First-principles data

- Mg2Hg2SSe3 (space group P3m1): MACE-MPA-0 (machine-learned potential) lowest optical phonon at the zone centre (negative if imaginary) 21.40 cm⁻¹
- RbSb (space group No. 14): r²SCAN+rVV10 mean Bader basin volume (Rb) 31.8 Å³, mean Bader basin volume (Sb) 50.9 Å³
- Na2Ca3B5O8(SO4)2(OH)2Cl (space group C2/c), La on Ca's site, site 8f at 0.09 0.26 0.6: r²SCAN with HSE06 band edges emission width at 300 K (hole capture at charge 0) 1.11 eV
- Zr2S(110) surface (space group No. 58), top layer Zr, then Zr and Zr and, on the other side, top layer Zr, then Zr and S: r2SCAN meta-GGA mean surface energy 1.67 J/m², mean tensile surface stress averaged over directions 1.9 N/m
- ScCoSn (space group No. 63): r²SCAN + SOC orbital moments (spins along c, Co) 0.055 μB, orbital moments (spins along b, Co) 0.054 μB
- Ca2ZnF6 (space group No. 14): r2SCAN meta-GGA (remark: without LO-TO splitting) highest zone-center phonon frequency 461 cm⁻¹
- Ba2Pt7Zn12 (space group No. 174): r2SCAN meta-GGA volume 17.5 Å³ per atom
- NiGaTe2 (space group P-3m1): r²SCAN+rVV10 volume 26.1 Å³ per atom
- Mg4Rh3Ag (space group No. 139): r2SCAN meta-GGA field gradient Vzz (Mg) -0.40 ×10²¹ V/m², field gradient's asymmetry (Mg) 0.43, quadrupole coupling size (Mg) 1.90 MHz, highest NQR line (Mg) 0.552 MHz, field gradient Vzz (Ag) -1.15 ×10²¹ V/m², field gradient's asymmetry (Ag) 0.00
- O3-NaRhO2: HSE06 hybrid DFT calculated band gap 3.22 eV [measured: band gap = 1.8 eV (298 K, UV-vis diffuse reflectance)]
- C12H12CdN12(001) surface (space group No. 2), top layer H (out of CH), then N, C, H, C, NH, H, C, NH, C, H, H, C, NH, C, H, NH, C, H, C, N, N, CH and C, from the bulk band edges: r²SCAN+rVV10 surface electron affinity 1.64 eV
- Ta2V3Ge (space group No. 194): r2SCAN meta-GGA electrons per atom (filled shells, Ge 4p) 3.1, band centre from the Fermi level (filled shells, Ge 4p) -3.72 eV
- Ca2ZnN2 (space group I4/mmm), Li on Zn's site, in the growth that favours it most: r²SCAN with HSE06 band edges formation energy with Fermi level at valence band top (charge 0) 1.67 eV, formation energy with Fermi level at valence band top (charge -1) 1.74 eV
- Al2SiSe (space group Pna21), (210) surface: r2SCAN meta-GGA surface energy 0.72 J/m²
- wurtzite SiC: PET-OMAD-S (machine-learned potential) lowest optical phonon at the zone centre (negative if imaginary) 258.5 cm⁻¹
- KMnSe2 (space group No. 2): r²SCAN+rVV10 distance to the next valence band of its spin 0.10 eV
- SnGe5Se5Te (space group No. 156), at 0.5 GPa: HSE06 hybrid DFT calculated smallest direct gap 0.669 eV
- Sr5Nb4O15 (space group No. 165): r2SCAN meta-GGA volume 13.3 Å³ per atom [measured: volume = 13.30 Å³/atom (293 K, diffraction)]
- Ba4RuIr2O10(010) surface (space group No. 36), top layer 2 O, then 2 Ba and RuIrO2, from the bulk band edges: HSE06 hybrid DFT surface electron affinity 1.84 eV
- MgTa2Ni9 (space group No. 123): r2SCAN meta-GGA bulk modulus 204 GPa
- Ti4InC2As (space group P-6m2): r2SCAN meta-GGA permittivity at 633 nm (ε1) 5.9, permittivity at 633 nm (ε2) 20
- Fm-3m Rh(111) on P-3m1 SrMg2N2(10-11), fit 3: r²SCAN+rVV10 shortest distance across 2.29 Å, interface dipole 2.60 eV
- In2S2Se (space group No. 44): r2SCAN meta-GGA lowest optical phonon at the zone centre (negative if imaginary) 22.32 cm⁻¹
- Ir5In2B4 (space group No. 8): r2SCAN meta-GGA (remark: metallic, and in good metals electrons carry most of the heat) bulk over shear modulus 3.44, longitudinal sound speed 4.60 km/s, transverse sound speed 2.10 km/s, mean sound speed 2.37 km/s, Debye temperature 297 K, minimum lattice thermal conductivity 0.87 W/(m K)